Simulation summary

* SrYCuSe3 in Cmcm: PET-OMat-S (machine-learned potential) bulk modulus 48 GPa
* Y2MnInC in P4/mmm: r2SCAN bulk modulus 88 GPa
* CaCu5-type YNi5: r2SCAN bulk modulus 164 GPa
* Ba2CuZn2 in C2/m: r2SCAN bulk modulus 26 GPa
* HfIrCuIn in F-43m: optPBE-vdW bulk modulus 155 GPa
* CoBO3 in Ama2: r2SCAN bulk modulus 155 GPa
* Ag2ZnSiO4 in Pc: r2SCAN bulk modulus 113 GPa
* ordered RuSn0.5Ge0.5 in P4/mmm: r2SCAN bulk modulus 210 GPa
* YSc3Mg2 in P4/mmm: r2SCAN bulk modulus 49 GPa
* CrB-type TaB: r2SCAN bulk modulus 301 GPa [measured: bulk modulus = 302 GPa (compression measurement)]
* Li2CdSnTeSe3 in Cm: MACE-MPA-0 (machine-learned potential) bulk modulus 26 GPa
* AuZnGe in F-43m: SevenNet-l3i5 (machine-learned potential) bulk modulus 80 GPa